r2SCAN gives brannerite-type ThTi<sub>2</sub>O<sub>6</sub> an average volume per atom of 13 Å3/atom. Measurements on it find a volume of 12.86 Å³/atom (diffraction).
HSE06 predicts that the (110) facet of tetragonal Mg<sub>2</sub>B<sub>24</sub>C in P-4n2 (top layer B, then Mg, from the bulk band edges) has a surface ionization potential (IP) of 4.9 eV.
r2SCAN gives tetragonal RuPt<sub>3</sub> in P4/mmm an interband part of Im ε(ω) at a photon energy of 0.5 eV of 204, an interband part of Im ε(ω) at a photon energy of 0.75 eV of 129, an interband part of Im ε(ω) at a photon energy of 1 eV of 96, an interband part of Im ε(ω) at a photon energy of 1.25 eV of 56, an interband part of Im ε(ω) at a photon energy of 1.5 eV of 38 and an interband part of Im ε(ω) at a photon energy of 2 eV of 25.
r2SCAN+rVV10 with HSE06 band edges predicts that Zr on Pr's site in Cs3Pr2PmS6 in C2/m (in the growth that favours it most) (remark: further charges may be stable) has a formation energy ΔE<sub>f</sub> with the Fermi level at the center of the bandgap of -0.44 eV.
r2SCAN gives monoclinic La<sub>4</sub>Ru<sub>3</sub>C<sub>5</sub> in C2/m an average interband dielectric loss factor ε″ over the 800–2500 nm band of 28.
r2SCAN+rVV10 predicts that C11H10Br2O2 in P-1 has a formation energy relative to the convex hull of 194 meV/atom, a cohesive energy of 4.86 eV/atom and a density of 2.09 g/cm³.
r2SCAN predicts that Ca2(CN2)F2 in P-3m1 (at 600 K) has a median phonon mean free path for heat conduction of 4.6 nm, a median speed of heat-carrying phonons of 3.4 km/s and a thermal-conductivity-weighted median phonon lifetime of 1.3 ps.
AM05 predicts that cubic Co<sub>3</sub>Si in Pm-3m has a density of states within about 0.2 eV of the Fermi energy of 1.417 states/eV per atom, a ⟨v<sub>F</sub>⟩ of 1.936 10⁵ m/s, a DOS spin polarization near E<sub>F</sub> of -29.37 % and a largest local magnetic moment (spin contribution) of 0.347 μ_B.
r2SCAN gives orthorhombic Hf<sub>7</sub>As<sub>2</sub>P<sub>2</sub> in Imm2 a 3p orbital population per P atom (occupied states) of 3.6 and an occupied P 3p band center relative to the Fermi level of -4.53 eV.
r2SCAN+rVV10 predicts that monoclinic VSb<sub>2</sub>Se<sub>4</sub> in C2/m (T = 300 K) has a lattice thermal conductivity along the a axis of 1.6 W/m·K, a κ<sub>ph</sub> ∥ b of 4.0 W/m·K and a c-axis lattice thermal conductivity of 0.68 W/m·K.
r2SCAN gives the (101) surface of Sr2FeReO6 in I4/m (ending in half a plane of Fe over O) a change in distance of the outermost Fe atoms from the slab midplane on relaxation of -0.58 angstrom.
r2SCAN gives monoclinic La<sub>3</sub>O<sub>2</sub>Se<sub>2</sub> in C2/m a 4p orbital population per Se atom (occupied states) of 4.6 and an occupied Se 4p band center relative to the Fermi level of -4.03 eV.
r2SCAN predicts that monoclinic GaTi<sub>2</sub>SiN<sub>5</sub> in C2/m has a total magnetic moment per atom of 0.0 μB per atom.
r2SCAN predicts that CrB-type YCo in Cmcm has a lowest zone-centre optic mode frequency (negative when imaginary) of 93.09 cm⁻¹.
HSE06 predicts that Cd2Zn3O5 in Cm has a lowest zone-centre optic mode frequency (negative when imaginary) of 62.94 cm⁻¹.
r2SCAN+rVV10 predicts that rhombohedral ZnInGaO<sub>4</sub> in R3m has a shear modulus G of 63 GPa and a Young's modulus of elasticity of 169 GPa.
vdW-DF-cx gives tetragonal MgHgSn<sub>2</sub>P<sub>4</sub> in I-4 (+1.6% strain along [001], no Poisson relaxation) a calculated smallest direct gap of 0.430 eV.
r2SCAN gives tetragonal La<sub>2</sub>Cu<sub>4</sub>ZnAl<sub>3</sub> in P-4m2 a width of the hyperbolic region of 0.00 eV and an average interband dielectric loss factor ε″ over the 800–2500 nm band of 39.
HSE06 gives tetragonal Ag<sub>2</sub>BiGaS<sub>4</sub> in I-42m an average volume per atom of 25 Å3/atom.
r2SCAN+rVV10 with HSE06 band edges gives P6422 TaSi2(10-10) on P21/m HfSe3(001) (remark: this method failed a lab check: a barrier's change between two metals on one substrate) a φ<sub>Bn</sub> of 0.22 eV and a φ<sub>Bp</sub> of 0.61 eV.
PBEsol gives LaYO2Se in I4mm an average volume per atom of 19 Å3/atom.
revPBE+D3 predicts that monoclinic Mo<sub>2</sub>S<sub>3</sub> in P2<sub>1</sub>/m has a total magnetic moment per atom of 0.0 μB per atom.
PBEsol+DMFT gives Ru2Te in P63/mmc a calculated bandgap of 0.0 eV.
r2SCAN gives cubic ordered Ge<sub>2.5</sub>Si<sub>0.5</sub>N<sub>4</sub> in F-43m an a-axis lattice constant of 8.136 angstrom, a density of 6.207 g/cm³, a mean NN distance of 1.880 angstrom, a minimum first-shell distance around N of 1.812 angstrom and a longest N–neighbour distance in the first coordination sphere of 2.006 angstrom.